Laboratory data

CaMg2Sb2 (P-3m1, 5 atoms per cell, diffraction) | experimental | cell volume V 142.6 Å³, or 28.51 Å³ per atom
LaMnSbO (P4/nmm, 8 atoms per cell, quoted from Nientiedt et al. 1997) | experimental | cell volume V 172 Å³, or 21.50 Å³ per atom
NaAlSi (P4/nmm, Z = 2, diffraction) | experimental | cell volume V 126.2 Å³, or 21.03 Å³ per atom
NaBr (NaCl structure, Fm-3m, Z = 4, x-ray diffraction) | experimental | cell volume V 209.6 Å³, or 26.20 Å³ per atom
K3VO4 (β, I-42m, 16 atoms per cell, powder, X-ray diffraction) | experimental | cell volume V 285.2 Å³, or 17.82 Å³ per atom
V2NiTe2O10 (P-1, Z = 1, 293 K, diffraction) | experimental | cell volume V 178.8 Å³, or 11.92 Å³ per atom
BaCl2 (Pnma, 12 atoms per cell, quoted from Brackett et al.) | experimental | cell volume V 350.5 Å³, or 29.21 Å³ per atom
YbH9C5N2O8 (C2, Z = 2, 293 K, diffraction) | experimental | cell volume V 485 Å³, or 9.70 Å³ per atom